r²SCAN+U predicts that monoclinic KIn₂PuCl₆ in C2 has a volume of 34.4 A^3/atom.
PET-MAD-S 1.6 (machine-learned potential) gives RbK2Nb3O9 in P3m1 a volume of 13.3 A^3/atom.
DFT (r2SCAN) gives rhombohedral Sr₃W₂O₉ in R3̄c a volume of 13.3 A^3/atom.
rev-vdW-DF2 gives beta-Mg₂Si a volume of 21.3 A^3/atom. Experiment gives it a volume of 21.34 Å³/atom (diffraction).
r²SCAN+SOC gives tetragonal Ti₄PtLi in P4/mmm a volume of 16.7 A^3/atom.
PET-OMAD-S (machine-learned potential) predicts that monoclinic Be₂Sn₂PAs₃ in C2 (-1.5% isotropic strain within the (001) plane) has a volume of 20.9 A^3/atom.
vdW-DF-cx gives tetragonal ThNI in P4/nmm a volume of 25.4 A^3/atom.
DFT (r2SCAN) predicts that tetragonal CsK₂MnSe₄ in I4̄2m (spin-parallel state) has a volume of 36.9 A^3/atom.